Simulation summary

| formula | symmetry | system | experiment | functional | result |
|---|---|---|---|---|---|
| LuAuO₂ (lutetium gold oxide) | No. 166 | gap: G0W0 | - | the Bethe-Salpeter equation (on r2SCAN's bands) | energy of the first bright exciton relative to the lowest singlet exciton 0.000 meV |
| Sc₃Ru₃BP₂ | No. 189 | - | - | PBE | ΔH_f -1.1 eV/atom |
| AgBiSeS | Cc | - | - | HSE06 | computed smallest valence-to-conduction band separation at the same k-point 0.93 eV |
| O3-NaCoO2 | R-3m | temperature: 300 | thermal conductivity 37 W/(m K) (in the basal plane, 300 K) | Boltzmann equation in r2SCAN+U | r2SCAN+U BTE lattice thermal conductivity κ_lat at 300 K, averaged over x, y and z 40.68 W/mK |
| Li₃Mn₂OsO₆ (lithium manganese osmium oxide) | No. 12 | - | - | r2SCAN+U | atomic volume 10 Å³ per atom |
| PuFeC₂ (plutonium iron carbide) | No. 38 | - | - | the Hubbard-I limit (on PBEsol, with multiplets scaled as the lanthanides' are) | valence of the f ion in the Hubbard-I limit 3; energy cost of promoting an electron from the occupied bands into the f states within Hubbard-I 2.9 eV |
| CoRu2Be3 | P63/mmc | - | - | r2SCAN | ΔH_f -0.2 eV/atom |
| WTe2 | Pnma | - | - | PBE | net magnetization 0.0 Bohr magnetons per atom |